When Ti2V2Zn (space group I4/mmm) is calculated with r2SCAN meta-GGA, the Ti 3d partial density of states at the Fermi level per eV per Ti atom is 1.14, the V 3d partial density of states at the Fermi level per eV per V atom is 1.01 and the Zn 3d partial density of states at the Fermi level per eV per Zn atom is 0.022.
When CoFe2 (space group P-3m1) is calculated with r2SCAN meta-GGA, the B_0 is 197 GPa.
When C16H16O3 (space group P-1) is calculated with r2SCAN+rVV10, the effective mass of holes at 6° to the b-axis is 7.2 m_0 and the m* of holes at 19° from the normal to (001) is 42 m_0.
When Ba4O9Ta2 (space group P63/m) is calculated with r2SCANh, the magnetic moment per atom is 0.00 Bohr magnetons per atom.
We ran r2SCAN meta-GGA on BaO7Si2Zn2 (space group Cmcm) and found that its elastic stiffness constant C11 is 181 GPa, its elastic stiffness constant C12 is 81.3 GPa, its elastic stiffness constant C13 is 93.6 GPa, its elastic stiffness constant C22 is 92.2 GPa, its elastic stiffness constant C23 is 83.2 GPa and its elastic stiffness constant C33 is 142 GPa.
When Al2CoMnPt2Ti2 (space group C222) (C222 site ordering) is calculated with PBEsol+DMFT, the calculated energy band gap is 0.00 eV.
When O2Sn3Sr9 (space group P-3m1) is calculated with r2SCAN meta-GGA, the shear modulus G is 32.4 GPa, the Young's modulus is 76.0 GPa, the negative ratio of transverse to axial strain is 0.17, the density is 4.57 g cm⁻³, the bulk modulus of elasticity is 38.5 GPa and the universal anisotropy factor A_U is 0.04.
We ran r2SCAN meta-GGA on Fe2Ge4Zr3 (space group C2/m) and found that its density of electronic states at ε_F is 0.37 per eV per atom.
When CCoHfRu2 (space group P4/mmm) is calculated with r2SCAN meta-GGA, the formation energy per atom is -0.30 eV per atom.
We ran r2SCAN meta-GGA on Ag3La2Ni2 (space group C2/m) and found that its interband imaginary permittivity ε″ at 3 eV is 12 and its interband imaginary permittivity ε″ at 5 eV is 5.9.
We ran HSE06 hybrid DFT on ilmenite-type calcium metastannate and found that its calculated lowest direct bandgap is 5.08 eV.
We ran vdW-DF3-opt2 on monoclinic Cu6Sn5 and found that its B_0 is 85 GPa. In experiments on it, the bulk modulus is 84.4 GPa (ultrasonic pulse-echo).
When Cl6K2Pu (space group P-1) is calculated with r2SCAN+rVV10 shifted to the HSE06 gap, the optical absorption edge at 1 μm⁻¹ (direct transitions only) is 3.03 eV, the calculated absorption threshold measured from the band-gap energy is 0.11 eV, the optical absorption edge at 10 μm⁻¹ (direct transitions only) is 4.38 eV, the coefficient of direct absorption for 589 nm light is 0.00 per μm and the photovoltaic efficiency limit of a 0.5 μm film from direct optical transitions is 2.5 %.
When Cu2InSc (space group P63/mmc) is calculated with r2SCAN meta-GGA, the perceptual lightness L* is 73, the CIELAB a* is -1, the CIELAB b* is 1 and the chroma (C*_ab) is 1.
When AgBaP (10-12) (space group P63/mmc) (AgP termination above 2 Ba) is calculated with r2SCAN+rVV10, the average surface stress (f_xx + f_yy)/2 (positive in tension) is 0.2 N/m.
When Zn2Sn3O8 (space group C2/m) is calculated with r2SCAN meta-GGA, the energy above the convex hull is 84 meV atom⁻¹, the cohesive energy is 4.44 eV per atom, the density is 6.36 g cm⁻³ and the DFT+SOC formation energy is -1.708 eV per atom.